Calculated properties

Ag<sub>2</sub>Cu<sub>2</sub>O<sub>3</sub> (I4<sub>1</sub>/amd)
functional: HSE06
highest vibration at Γ, without the longitudinal shift, in HSE06: 635 cm⁻¹
strength of the strongest infrared line in HSE06: 773 km/mol per formula unit
strength per volume of all the infrared lines in HSE06: 26.06 km/mol per Å³
share of the strongest infrared line in the strength of all, in HSE06: 32 %

Co<sub>2</sub>Rh<sub>4</sub>Be<sub>2</sub>Al<sub>3</sub> (I4/mmm)
functional: r2SCAN
density: 7.98 g/cm³
energy above competing phases: 30 meV/atom
cohesive energy: 5.28 eV/atom
states at Fermi level: 0.28 per eV per atom

Ca(OH)2 (P-3m1)
functional: MS2
bulk modulus: 35 GPa
experiment: bulk modulus = 31.6 GPa (single crystal, Brillouin scattering)

Pd<sub>3</sub>Pt<sub>3</sub>Ga<sub>2</sub> (Pmmm)
functional: r2SCAN
unscreened plasma energy of free electrons: 4.55 eV
least unscreened plasma energy over polarisations: 4.49 eV
lowest plasmon: 23.20 eV
sunlight absorbed by an opaque piece: 39 %
daylight through a 10 nm film: 13 %
width of hyperbolic range: 0.00 eV

Ni5IrGe2 (Pbam)
functional: r2SCAN
states at the Fermi level: 0.56 per eV per atom

Cs3K3CaBr8 (R-3m)
functional: r2SCAN+rVV10
electrons per atom (filled shells, Cs 5p): 6.0
band centre from the valence band top (filled shells, Cs 5p): -6.38 eV
electrons per atom (filled shells, K 3p): 6.0
band centre from the valence band top (filled shells, K 3p): -11.42 eV
electrons per atom (filled shells, Br 4p): 5.8
band centre from the valence band top (filled shells, Br 4p): -0.52 eV

wurtzite InSb, point defect C<sub>Sb</sub>
functional: HSE06
transition level above valence band (0/-1): 0.03 eV
transition level below conduction band (0/-1): 0.34 eV

Rb3KPd2As2 (Pm)
functional: HSE06
sizes of the largest moments within atomic spheres (Pd): 0.17 μB
sizes of the largest moments within atomic spheres (As): 0.16 μB

MgFe2O4 (C2/m)
functional: r2SCAN with spin–orbit coupling
magnetic anisotropy constant: 0.17 MJ/m³
magnetic anisotropy energy: 0.038 meV per magnetic atom
experiment: MgFe2O4 (Fd-3m): magnetic anisotropy constant = -0.0025 MJ/m³

Mn2PdTe4 (C2/m)
functional: r2SCAN
resistivity times mean free path along worst axis: 45.6 ×10⁻¹⁶ Ω m²

Y<sub>4</sub>Ti<sub>3</sub>O<sub>12</sub> (P-1)
functional: r2SCAN
bulk over shear modulus: 2.33
longitudinal sound speed: 6.79 km/s
transverse sound speed: 3.55 km/s
mean sound speed: 3.97 km/s
Debye temperature: 507 K
minimum lattice thermal conductivity: 1.4 W/(m K)

Ca2TiO4 (Pnma), F on O's site, site 8d at 0.16 0.54 0.28
functional: r2SCAN with HSE06 band edges
unpaired electrons (charge +1): 0.00
unpaired electrons (charge 0): 1
unpaired electrons (charge -1): 0.00